Computed values

C24H14O (P21)
functional: HSE
calculated minimum direct band gap: 2.68 eV
calculated E_g^SOC: 2.65 eV

tetragonal CdSb2 (I4_122)
functional: HSE
calculated minimum direct band gap: 0.68 eV

orthorhombic Ba2GdInSe5 (Cmc2_1)
functional: LAK
calculated minimum direct band gap: 1.78 eV
observed: band gap 2.24 eV (diffuse reflectance)

monoclinic NaMnInBr4 (P2_1/m)
functional: r2SCAN+U+rVV10
calculated minimum direct band gap: 3.50 eV

monoclinic NaLiAc2Te4 (P2/m)
functional: HSE
calculated minimum direct band gap: 2.06 eV
calculated E_g^SOC: 1.82 eV
calculated minimum direct band gap with spin-orbit coupling: 1.83 eV

tetragonal Cs3AmF8 (I4/mmm)
functional: HSE
calculated minimum direct band gap: 2.43 eV

orthorhombic CsTmCdTe3 (Cmcm)
functional: r2SCANh
remark: 4f levels left out
calculated minimum direct band gap: 2.45 eV
observed: band gap 2.01 eV (orthorhombic)

orthorhombic FeOF (Pnma)
functional: HSE
calculated minimum direct band gap: 4.01 eV